First-principles data

IrNi4 (I4/m) by SevenNet-l3i5 (machine-learned potential) -> bulk modulus 283 GPa
orthorhombic ZrMoSi (Pnma, No. 62) by r2SCAN -> bulk modulus 187 GPa
tetragonal CuBSeS (P-4, No. 81), m/n superlattice, m = 2, n = 2 by SevenNet-0+D3(BJ) (machine-learned potential) -> bulk modulus 106 GPa
trigonal HfZr<sub>2</sub>Se<sub>6</sub> (P-3m1, No. 164) by r²SCAN+rVV10 -> bulk modulus 35 GPa
tetragonal barium tungsten oxide by BEEF-vdW, under hydrostatic pressure -> bulk modulus 51 GPa [experiment: bulk modulus = 52 GPa (scheelite, 300 K, powder x-ray diffraction under pressure)]
tetragonal Fe<sub>13</sub>Co<sub>3</sub> (P4/mmm, No. 123) by r2SCAN -> bulk modulus 193 GPa
rhombohedral Hf<sub>2</sub>Ti<sub>3</sub>Fe<sub>6</sub>Co<sub>2</sub>Sn<sub>3</sub> (R-3m, No. 166) by r2SCAN -> bulk modulus 127 GPa
tetragonal WNi<sub>6</sub>Al (P4/mmm, No. 123) by r2SCAN -> bulk modulus 231 GPa
tetragonal CsMg<sub>4</sub>PAs<sub>2</sub> (P4/mmm, No. 123) by PBEsol -> bulk modulus 30 GPa
orthorhombic Mo<sub>2</sub>Mn<sub>4</sub>Zn<sub>5</sub>Al<sub>2</sub>B<sub>2</sub> (Cmmm, No. 65) by r2SCAN -> bulk modulus 125 GPa
tetragonal Ba<sub>2</sub>CuScO<sub>4</sub> (P4/mmm, No. 123) by r2SCAN -> bulk modulus 97 GPa
orthorhombic La<sub>3</sub>Cu<sub>2</sub>In<sub>9</sub> (Immm, No. 71) by r2SCAN -> bulk modulus 63 GPa